{"formula": "Sr₂Ag₃In₆", "sg": "P6̄2m, hexagonal", "xc": "r²SCAN", "unscreened plasma energy of free electrons [eV]": 3.53, "least unscreened plasma energy over polarisations [eV]": 2.81, "lowest plasmon [eV]": 10.70, "plasmonic quality −ε1/ε2 at 633 nm": 0.36, "sunlight absorbed by an opaque piece [%]": 35, "daylight through a 10 nm film [%]": 24}
{"formula": "CaRh₄In₈", "sg": "I4/mmm, tetragonal", "xc": "r²SCAN", "unscreened plasma energy of free electrons [eV]": 4.07, "least unscreened plasma energy over polarisations [eV]": 3.35, "lowest plasmon [eV]": 12.48, "plasmonic quality −ε1/ε2 at 633 nm": 0.21, "sunlight absorbed by an opaque piece [%]": 41, "daylight through a 10 nm film [%]": 40}
{"formula": "Am₂CrGa₆", "sg": "Fm3̄m, cubic", "xc": "r²SCAN", "unscreened plasma energy of free electrons [eV]": 2.65, "lowest plasmon [eV]": 13.79, "sunlight absorbed by an opaque piece [%]": 44, "daylight through a 10 nm film [%]": 21, "mean interband ε2 from 800 to 2500 nm": 33}
{"formula": "AuInSb₂", "sg": "P2/m, monoclinic", "xc": "r²SCAN+rVV10", "unscreened plasma energy of free electrons [eV]": 6.08, "least unscreened plasma energy over polarisations [eV]": 4.59, "lowest plasmon [eV]": 13.54, "plasmonic quality −ε1/ε2 at 633 nm": 0.74, "sunlight absorbed by an opaque piece [%]": 23, "daylight through a 10 nm film [%]": 14}
{"formula": "Sr₂Pd₄As₃P", "sg": "P4̄m2, tetragonal", "xc": "r²SCAN", "unscreened plasma energy of free electrons [eV]": 3.97, "least unscreened plasma energy over polarisations [eV]": 2.37, "lowest plasmon [eV]": 14.85, "plasmonic quality −ε1/ε2 at 633 nm": 0.92, "sunlight absorbed by an opaque piece [%]": 39, "daylight through a 10 nm film [%]": 51}
{"formula": "Ti2V3C4", "sg": "C2/m", "xc": "r²SCAN", "unscreened plasma energy of free electrons [eV]": 3.02, "least unscreened plasma energy over polarisations [eV]": 2.78, "lowest plasmon [eV]": 12.23, "sunlight absorbed by an opaque piece [%]": 46, "daylight through a 10 nm film [%]": 26, "width of hyperbolic range [eV]": 0.00}
{"formula": "Ni2CuZn8", "sg": "C2/m", "xc": "r²SCAN", "unscreened plasma energy of free electrons [eV]": 6.85, "least unscreened plasma energy over polarisations [eV]": 6.10, "lowest plasmon [eV]": 13.26, "plasmonic quality −ε1/ε2 at 633 nm": 0.32, "sunlight absorbed by an opaque piece [%]": 30, "daylight through a 10 nm film [%]": 20}
{"formula": "Ti₁₁Sb₅", "sg": "I422, tetragonal", "xc": "r²SCAN", "unscreened plasma energy of free electrons [eV]": 2.15, "least unscreened plasma energy over polarisations [eV]": 1.55, "lowest plasmon [eV]": 17.54, "plasmonic quality −ε1/ε2 at 633 nm": 0.10, "sunlight absorbed by an opaque piece [%]": 46, "daylight through a 10 nm film [%]": 30}
{"formula": "Mg₂Zn₂In", "sg": "P4/mbm, tetragonal", "xc": "r²SCAN", "unscreened plasma energy of free electrons [eV]": 7.25, "least unscreened plasma energy over polarisations [eV]": 6.44, "lowest plasmon [eV]": 2.22, "width of clear window above plasmon [eV]": 0.00, "plasmonic quality −ε1/ε2 at 633 nm": 1.8, "sunlight absorbed by an opaque piece [%]": 19}
{"formula": "Mn₃C₂", "sg": "R3̄c, rhombohedral", "xc": "r²SCAN", "unscreened plasma energy of free electrons [eV]": 3.28, "least unscreened plasma energy over polarisations [eV]": 2.86, "lowest plasmon [eV]": 12.85, "sunlight absorbed by an opaque piece [%]": 46, "daylight through a 10 nm film [%]": 21, "width of hyperbolic range [eV]": 0.00}
{"formula": "Mg₃Rh₄As", "sg": "I4/mmm, tetragonal", "xc": "r²SCAN", "unscreened plasma energy of free electrons [eV]": 4.17, "least unscreened plasma energy over polarisations [eV]": 3.92, "lowest plasmon [eV]": 18.35, "sunlight absorbed by an opaque piece [%]": 44, "daylight through a 10 nm film [%]": 22, "width of hyperbolic range [eV]": 0.00}
{"formula": "Sc₄InAlN₂", "sg": "P6̄m2, hexagonal", "xc": "r²SCAN", "unscreened plasma energy of free electrons [eV]": 4.06, "least unscreened plasma energy over polarisations [eV]": 1.36, "lowest plasmon [eV]": 13.12, "sunlight absorbed by an opaque piece [%]": 48, "daylight through a 10 nm film [%]": 33, "width of hyperbolic range [eV]": 0.03}
{"formula": "Zr2PI2", "sg": "P-3m1", "xc": "r²SCAN+rVV10", "unscreened plasma energy of free electrons [eV]": 3.48, "least unscreened plasma energy over polarisations [eV]": 0.54, "lowest plasmon [eV]": 18.34, "sunlight absorbed by an opaque piece [%]": 61, "daylight through a 10 nm film [%]": 60, "width of hyperbolic range [eV]": 0.64}
{"formula": "LaPdAl11", "sg": "C2/m", "xc": "r²SCAN", "unscreened plasma energy of free electrons [eV]": 5.93, "least unscreened plasma energy over polarisations [eV]": 4.83, "lowest plasmon [eV]": 14.91, "plasmonic quality −ε1/ε2 at 633 nm": 0.95, "sunlight absorbed by an opaque piece [%]": 21, "daylight through a 10 nm film [%]": 13}
{"formula": "BaAg5", "sg": "P6/mmm", "xc": "r²SCAN", "unscreened plasma energy of free electrons [eV]": 5.17, "least unscreened plasma energy over polarisations [eV]": 3.94, "lowest plasmon [eV]": 3.36, "width of clear window above plasmon [eV]": 0.00, "plasmonic quality −ε1/ε2 at 633 nm": 1.3, "sunlight absorbed by an opaque piece [%]": 27}
{"formula": "Ta2NbMo3", "sg": "P4/mmm", "xc": "r²SCAN", "unscreened plasma energy of free electrons [eV]": 7.77, "least unscreened plasma energy over polarisations [eV]": 7.27, "lowest plasmon [eV]": 11.20, "plasmonic quality −ε1/ε2 at 633 nm": 0.19, "sunlight absorbed by an opaque piece [%]": 33, "daylight through a 10 nm film [%]": 25}
{"formula": "Sc2HfCu4Ge4", "sg": "Immm", "xc": "r²SCAN", "unscreened plasma energy of free electrons [eV]": 3.36, "least unscreened plasma energy over polarisations [eV]": 2.55, "lowest plasmon [eV]": 16.55, "sunlight absorbed by an opaque piece [%]": 48, "daylight through a 10 nm film [%]": 21, "width of hyperbolic range [eV]": 0.00}
{"formula": "La₄TaN₅", "sg": "I4, tetragonal", "xc": "r²SCAN", "unscreened plasma energy of free electrons [eV]": 3.32, "least unscreened plasma energy over polarisations [eV]": 2.98, "lowest plasmon [eV]": 1.58, "width of clear window above plasmon [eV]": 0.00, "sunlight absorbed by an opaque piece [%]": 66, "daylight through a 10 nm film [%]": 76}
{"formula": "nickel disilicide", "sg": "Cmce, orthorhombic", "expt.": "NiSi2 (Fm-3m): plasma energy = 4.6 eV", "xc": "r²SCAN", "unscreened plasma energy of free electrons [eV]": 4.20, "least unscreened plasma energy over polarisations [eV]": 3.32, "lowest plasmon [eV]": 20.81, "sunlight absorbed by an opaque piece [%]": 45, "daylight through a 10 nm film [%]": 24, "width of hyperbolic range [eV]": 0.00}
{"formula": "Ni₄CuAl₃", "sg": "P4/mmm, tetragonal", "xc": "r²SCAN", "unscreened plasma energy of free electrons [eV]": 5.94, "least unscreened plasma energy over polarisations [eV]": 5.53, "lowest plasmon [eV]": 17.61, "plasmonic quality −ε1/ε2 at 633 nm": 0.50, "sunlight absorbed by an opaque piece [%]": 37, "daylight through a 10 nm film [%]": 37}
{"formula": "Li₄Tl₃Sn", "sg": "I4/mmm, tetragonal", "xc": "r²SCAN", "unscreened plasma energy of free electrons [eV]": 6.87, "least unscreened plasma energy over polarisations [eV]": 6.06, "lowest plasmon [eV]": 10.77, "plasmonic quality −ε1/ε2 at 633 nm": 3.9, "sunlight absorbed by an opaque piece [%]": 10, "daylight through a 10 nm film [%]": 34}
{"formula": "SrMg₂Ga₄Al", "sg": "R3̄m, rhombohedral", "xc": "r²SCAN", "unscreened plasma energy of free electrons [eV]": 5.67, "least unscreened plasma energy over polarisations [eV]": 2.79, "lowest plasmon [eV]": 12.49, "plasmonic quality −ε1/ε2 at 633 nm": 0.59, "sunlight absorbed by an opaque piece [%]": 25, "daylight through a 10 nm film [%]": 16}
{"formula": "Ba3Zn2Sn3", "sg": "Cmcm", "xc": "r²SCAN", "unscreened plasma energy of free electrons [eV]": 1.84, "least unscreened plasma energy over polarisations [eV]": 1.09, "lowest plasmon [eV]": 10.05, "sunlight absorbed by an opaque piece [%]": 54, "daylight through a 10 nm film [%]": 30, "width of hyperbolic range [eV]": 0.14}
{"formula": "Zr2Au3Al4", "sg": "Cmce", "xc": "r²SCAN", "unscreened plasma energy of free electrons [eV]": 3.28, "least unscreened plasma energy over polarisations [eV]": 2.13, "lowest plasmon [eV]": 15.25, "sunlight absorbed by an opaque piece [%]": 45, "daylight through a 10 nm film [%]": 26, "width of hyperbolic range [eV]": 0.00}